compound, symmetry, case, method, remark, result, experiment
Sr3MgGa3, Cmcm, -, DFT-r2SCAN, -, "plasma energy 2.70 eV; RMS Fermi velocity 3.62 ×10⁵ m/s; ρ_0 × λ 26.5 ×10⁻¹⁶ Ω m²; ω_p,min 1.66 eV; plasma frequency along the direction where it is highest 3.18 eV; ρ × λ (best axis) 20.3 ×10⁻¹⁶ Ω m²", -
Zr3NbBi, C2/m, -, DFT-r2SCAN, -, Zr-4d N(E_F) per eV per Zr atom 0.70; Nb-4d N(E_F) per eV per Nb atom 0.99; Bi-6s N(E_F) per eV per Bi atom 0.014; Bi-6p N(E_F) per eV per Bi atom 0.13, -
SrPd2Pt2Ag, Imm2, -, r2SCAN+SOC, -, ΔH_f -0.43 eV atom⁻¹, -
Rb2AuH5, I4mm, +1.2% biaxial strain in the (001) plane, DFT-HSE06, -, softest optical mode frequency at q = 0 (negative if unstable) 59.16 1/cm, -
CsNiPdF5, Imma, -, DFT-HSE06, -, highest Ni on-site moment magnitude within atom-centered spheres 1.76 μB, -
InAl4P3As2, I-4m2, in the InGa4P3As2 lattice, PET-MAD-S 1.6 (machine-learned potential), -, softest optical mode frequency at q = 0 (negative if unstable) 58.92 1/cm, -
Mn4NiPt5, Pmmm, -, DFT-r2SCAN, -, ΔH_f -0.63 eV atom⁻¹, -
MnPt2Au, I4/mmm, -, DFT-r2SCAN, -, ρλ along the worst axis 16.0 ×10⁻¹⁶ Ω m², -
Ba2NiAgN, P4/mmm, -, DFT-PBEsol, -, ρ_0λ within the basal plane 30.17 10⁻¹⁶ Ω m²; ρλ figure of merit for c-axis transport 13.22 10⁻¹⁶ Ω m²; Poisson's ratio (Voigt–Reuss–Hill average) 0.291; aggregate compressional wave velocity V_P 3.884 km s⁻¹; S-wave velocity of the polycrystalline material 2.108 km s⁻¹; θ_D from elastic constants 246.0 K, -
NaGaHfBr6, P-31c, -, r2SCAN+rVV10, -, electron DOS effective mass 2.1 m₀; conduction-band effective DOS at room temperature 7.6e+19 cm⁻³; E_CB2 − E_CB1 0.21 eV; hole eff. mass 0.62 m₀; hole density-of-states effective mass 0.59 m₀; 300 K effective density of valence-band states N_V 1.1e+19 cm⁻³, -
Ba4Se3SI4, C2, -, DFT-r2SCAN, -, ΔH_f -1.92 eV atom⁻¹, -
Au(111)/baddeleyite-type ZrO2(−111) interface, -, -, r2SCAN+rVV10, this method failed a lab check: a work of adhesion's change between two substrates, work of separation 0.76 J/m2; W_ad (capped at 2γ_metal) 0.76 J/m2; Young–Dupré contact angle 112 deg, -
AlGaS2Se, Cmc21, -, PBEsol+D3(BJ), -, theoretical band gap 2.24 eV, -
La3Y3Zn3AlGa2, Imm2, -, MACE-MPA-0 (machine-learned potential), -, softest optical mode frequency at q = 0 (negative if unstable) 38.21 1/cm, -
FeAu2ScO6, C2/c, -, DFT-HSE06, -, theoretical band gap 2.11 eV, -
Fe3Ge, Pm-3n, -, DFT (LDA), -, average DOS within approximately ±0.4 eV of the Fermi level 0.841 states/eV per atom; spin polarization ratio near the Fermi energy -10.46 %; maximum local spin moment 2.251 μB, "Fe3Ge (Pm-3m): ordered moment 2.2 μB (for Fe, by magnetisation measurements)"
Ca3Ag7Al2, R-3m, -, DFT-r2SCAN, -, average partial charge on calcium by Bader partitioning 1.38 e; average partial charge on silver by Bader partitioning -0.84 e; average partial charge on aluminum by Bader partitioning 0.88 e, -
Gd3OsO7, Amm2, -, DFT-HSE06, -, ε_∞ 4.88; index of refraction 2.21; Δn 0.100; R (below E_g) 0.142; α_e 19.7 Å³ per formula unit, -
Sc3In, Pm-3m, dilute Al dopant, DFT-r2SCAN, it replaces In, ΔH_sol at saturation 0.16 eV; ΔV on adding the solute -4.9 Å³ per solute atom, -
HfSbSe4, C2/m, -, r2SCAN+rVV10, -, compression modulus 32 GPa, -
cubic pyrochlore Ca2Ta2O7, -, -, DFT-r2SCAN, -, pressure shift rate of the highest-frequency vibrational mode 5.7 cm-1/GPa; mode Grüneisen parameter of the highest-frequency phonon 1.03; minimum Grüneisen coefficient of vibrational modes with wavenumbers of at least 50 cm-1 -0.83; bulk modulus of elasticity 164 GPa, -
LaIn3S6, P21/m, -, DFT-r2SCAN, -, "B/G 2.43; longitudinal sound velocity 4.60 km s⁻¹; S-wave velocity V_S 2.37 km s⁻¹; Debye-averaged speed of sound 2.66 km s⁻¹; Debye temperature T_D 280 K; κ_ph,min 0.65 W/(m K)", -
C13H16O4S2, P21, -, DFT-HSE06, -, theoretical band gap 5.36 eV, -
NbFe4Cu, F-43m, -, DFT-r2SCAN, -, absorptive part of the interband relative permittivity at 0.5 eV 50; absorptive part of the interband relative permittivity at 0.75 eV 65; absorptive part of the interband relative permittivity at 1 eV 55; absorptive part of the interband relative permittivity at 1.25 eV 49; absorptive part of the interband relative permittivity at 1.5 eV 33; absorptive part of the interband relative permittivity at 2 eV 30, -
delta-AlO(OH), Pmn21, -, HSE06+D3, -, isotropic shear modulus 155 GPa; E (polycrystalline average) 364 GPa; polycrystalline Poisson's ratio ν 0.171; c11 450 GPa; c12 76.4 GPa; c13 104 GPa, "shear modulus 145.2 GPa (single crystal, Brillouin scattering)"
Bi2O2(SeO4), Ccce, substitutional Sn impurity at the Bi site, r2SCAN with HSE06 band edges, further charges may be stable, emission bandwidth at room temperature for hole capture by a center of charge -1 0.64 eV, -
CuAl2AsS2, I-4m2, -, PET-OMat-S (machine-learned potential), -, compression modulus 75 GPa, -
CaMo0.25Mn0.75O3, Pnma, random alloy, r2SCAN+U, -, E_mix -26.1 meV per atom; symmetric Margules parameter W -0.696 eV per shared site; density 4.57 g/cm³; excess volume relative to Vegard's law 4.0 %, -
C2H2BrN3, Pbca, -, r2SCAN+rVV10 shifted to the HSE06 gap, -, "n (E ∥ a, λ = 589 nm) 1.64; b-axis refractive index at 589 nm 1.86; index of refraction for c-polarized light (589 nm) 1.78", -
Sr2Fe3O3Se2, Pbam, at 600 K, DFT-r2SCAN, -, κ-weighted median phonon group velocity for transport along the most conductive direction 2.3 km s⁻¹; median relaxation time of heat-carrying phonons along the highest-κ direction 1.1 ps, -
Ag2Cu2TeO6, C2/m, at 600 K, DFT-r2SCAN, -, third-order anharmonic force in classically sampled thermal configurations as a percent of the harmonic force 24; 4ph percentage of the scattering rate of heat-carrying modes 28; 100 × κ_C/(κ_P + κ_C) 16, -
CuTeBr, P21/c, -, r2SCAN+rVV10, -, theoretical band gap 0.60 eV, "CuTeBr (I41/amd): optical gap 1.4 eV (single crystal, 298 K, spectral reflectance)"